r2SCAN gives In (I4_1/acd) an electric field gradient Vzz at In of 6.49 ×10²¹ V/m², a (Vxx − Vyy)/Vzz at the In site of 0.71, a magnitude of e²qQ/h at the In site of 121 MHz and an In NQR frequency ν_NQR (highest line) of 19.4 MHz. Experiment gives In (I4/mmm) a quadrupole coupling of 45.24 MHz (for In, for ¹¹⁵In, at 4.2 K, by nuclear quadrupole resonance, on a polycrystal).
r2SCAN predicts that Na2HfGeSe4 (P2/m) has an electric field gradient Vzz at Hf of -14.7 ×10²¹ V/m², a (Vxx − Vyy)/Vzz at the Hf site of 0.12, a magnitude of e²qQ/h at the Hf site of 1198 MHz, a Hf NQR frequency ν_NQR (highest line) of 256 MHz, an electric field gradient Vzz at Ge of 1.95 ×10²¹ V/m² and a (Vxx − Vyy)/Vzz at the Ge site of 0.02.
r2SCAN+rVV10 predicts that K3Y3HfSe8 (R-3m) has an electric field gradient Vzz at Hf of 0.31 ×10²¹ V/m², a (Vxx − Vyy)/Vzz at the Hf site of 0.00, a magnitude of e²qQ/h at the Hf site of 25.5 MHz and a Hf NQR frequency ν_NQR (highest line) of 5.46 MHz.
r2SCAN gives Ti4AgAu (P4/mmm) an electric field gradient Vzz at Ag of -5.25 ×10²¹ V/m² and a (Vxx − Vyy)/Vzz at the Ag site of 0.00.
r2SCAN predicts that Ti4Mo2C3P3 (C2/c) has an electric field gradient Vzz at Mo of 2.06 ×10²¹ V/m², a (Vxx − Vyy)/Vzz at the Mo site of 0.86, a magnitude of e²qQ/h at the Mo site of 1.09 MHz and a Mo NQR frequency ν_NQR (highest line) of 0.296 MHz.
r2SCAN predicts that La4FeAu (C2/c) has an electric field gradient Vzz at Fe of 1.79 ×10²¹ V/m² and a (Vxx − Vyy)/Vzz at the Fe site of 0.42.
r2SCAN gives CuAgSn (Immm) an electric field gradient Vzz at Sn of -5.09 ×10²¹ V/m² and a (Vxx − Vyy)/Vzz at the Sn site of 0.48.
r2SCAN predicts that CsHgF6 (C2/m) has an electric field gradient Vzz at Cs of -7.11 ×10²¹ V/m², a (Vxx − Vyy)/Vzz at the Cs site of 0.26, a magnitude of e²qQ/h at the Cs site of 0.590 MHz and a Cs NQR frequency ν_NQR (highest line) of 0.125 MHz.
r2SCAN+rVV10 gives Sr2MnHfSe5 (Cmc2_1) an electric field gradient Vzz at Mn of 5.11 ×10²¹ V/m², a (Vxx − Vyy)/Vzz at the Mn site of 0.68, a magnitude of e²qQ/h at the Mn site of 40.7 MHz, a Mn NQR frequency ν_NQR (highest line) of 11.4 MHz, an electric field gradient Vzz at Hf of -15.7 ×10²¹ V/m² and a (Vxx − Vyy)/Vzz at the Hf site of 0.29.
r2SCAN gives TaRh3Ga2 (P4/mmm) an electric field gradient Vzz at Ga of -1.31 ×10²¹ V/m², a (Vxx − Vyy)/Vzz at the Ga site of 0.00, a magnitude of e²qQ/h at the Ga site of 5.42 MHz and a Ga NQR frequency ν_NQR (highest line) of 2.71 MHz.
r2SCAN+rVV10 predicts that Mg(NH3)2Br2 (Pnma) has an electric field gradient Vzz at Mg of -3.72 ×10²¹ V/m², a (Vxx − Vyy)/Vzz at the Mg site of 0.04, a magnitude of e²qQ/h at the Mg site of 17.9 MHz, a Mg NQR frequency ν_NQR (highest line) of 5.37 MHz, an electric field gradient Vzz at Br of -8.79 ×10²¹ V/m² and a (Vxx − Vyy)/Vzz at the Br site of 0.20.
r2SCAN predicts that Mg2Ag7Zn2 (Imm2) has an electric field gradient Vzz at Mg of -1.02 ×10²¹ V/m², a (Vxx − Vyy)/Vzz at the Mg site of 0.89, a magnitude of e²qQ/h at the Mg site of 4.88 MHz and a Mg NQR frequency ν_NQR (highest line) of 1.32 MHz.